{"compound": "Cu(H2PO2)2", "space_group": "Pbca", "method": "r2SCAN+rVV10", "Neel temperature [K]": 5.4, "mean field temperature [K]": 9.6, "Curie Weiss temperature [K]": 8.2, "magnon bandwidth [meV]": 11, "fastest magnon speed [km/s]": 0.48, "slowest magnon speed [km/s]": 0.39}
{"compound": "MgMn2Br6", "space_group": "C2/m", "method": "r2SCAN+U+rVV10", "Neel temperature [K]": 6.6, "mean field temperature [K]": 12, "Curie Weiss temperature [K]": 4.0}
{"compound": "PdHfF6", "space_group": "Fm-3m", "method": "r2SCAN meta-GGA", "Neel temperature [K]": 33, "mean field temperature [K]": 44, "Curie Weiss temperature [K]": -45, "magnon bandwidth [meV]": 12}
{"compound": "AuCrS2", "space_group": "R3m", "method": "r2SCAN meta-GGA", "Neel temperature [K]": 70, "mean field temperature [K]": 140, "Curie Weiss temperature [K]": 110, "magnon bandwidth [meV]": 40, "fastest magnon speed [km/s]": 2.6, "slowest magnon speed [km/s]": 0.79, "observed": "AuCrS2 (R-3m): Néel temperature 47 K"}
{"compound": "RuBrCl5", "space_group": "C2/c", "method": "r2SCAN+rVV10", "Neel temperature [K]": 24, "mean field temperature [K]": 35, "Curie Weiss temperature [K]": -24, "magnon bandwidth [meV]": 11, "fastest magnon speed [km/s]": 5.1, "slowest magnon speed [km/s]": 3.1}
{"compound": "(NH4)2Fe3(P2O7)2·2H2O", "space_group": "P21/c", "method": "r2SCAN+U+rVV10", "Neel temperature [K]": 9.6, "mean field temperature [K]": 23, "Curie Weiss temperature [K]": 11, "magnon bandwidth [meV]": 5.4, "fastest magnon speed [km/s]": 0.54, "slowest magnon speed [km/s]": 0.10}
{"compound": "Pb2NiWO6", "space_group": "Fm-3m", "method": "r2SCAN+U", "Neel temperature [K]": 36, "mean field temperature [K]": 49, "Curie Weiss temperature [K]": -54, "magnon bandwidth [meV]": 13, "fastest magnon speed [km/s]": 9.2, "observed": "Pb2NiWO6 (perovskite): Néel temperature 56 K"}
{"compound": "Ti4MnFe3", "space_group": "P4/mmm", "method": "r2SCAN meta-GGA", "Neel temperature [K]": 392, "mean field temperature [K]": 686, "Curie Weiss temperature [K]": 684}
{"compound": "CsGdMgTe3", "space_group": "Cmcm", "method": "r2SCAN+rVV10", "Neel temperature [K]": 3.8, "mean field temperature [K]": 9.1, "Curie Weiss temperature [K]": -9.1, "magnon bandwidth [meV]": 0.67, "fastest magnon speed [km/s]": 0.48}
{"compound": "YFe2Br8", "space_group": "Cm", "method": "r2SCAN+U+rVV10", "Neel temperature [K]": 24, "mean field temperature [K]": 35, "Curie Weiss temperature [K]": -23, "magnon bandwidth [meV]": 5.2, "fastest magnon speed [km/s]": 2.3, "slowest magnon speed [km/s]": 1.3}
{"compound": "SrMnS2", "space_group": "Cmcm", "method": "r2SCAN meta-GGA", "Neel temperature [K]": 242, "mean field temperature [K]": 585, "Curie Weiss temperature [K]": -605, "magnon bandwidth [meV]": 68, "fastest magnon speed [km/s]": 27, "slowest magnon speed [km/s]": 1.6}
{"compound": "K3RuO4F", "space_group": "I4/mcm", "method": "r2SCAN meta-GGA", "Neel temperature [K]": 8.9, "mean field temperature [K]": 13, "Curie Weiss temperature [K]": -13, "magnon bandwidth [meV]": 3.5, "fastest magnon speed [km/s]": 2.3, "slowest magnon speed [km/s]": 1.2}
{"compound": "Co2HfSi", "space_group": "Cmcm", "method": "r2SCAN meta-GGA", "Neel temperature [K]": 561, "mean field temperature [K]": 808, "Curie Weiss temperature [K]": -347, "magnon bandwidth [meV]": 577, "fastest magnon speed [km/s]": 120, "slowest magnon speed [km/s]": 72}
{"compound": "Ca2CuO2Br2", "space_group": "I4/mmm", "method": "r2SCAN meta-GGA", "Neel temperature [K]": 233, "mean field temperature [K]": 455, "Curie Weiss temperature [K]": -260, "magnon bandwidth [meV]": 512, "fastest magnon speed [km/s]": 160}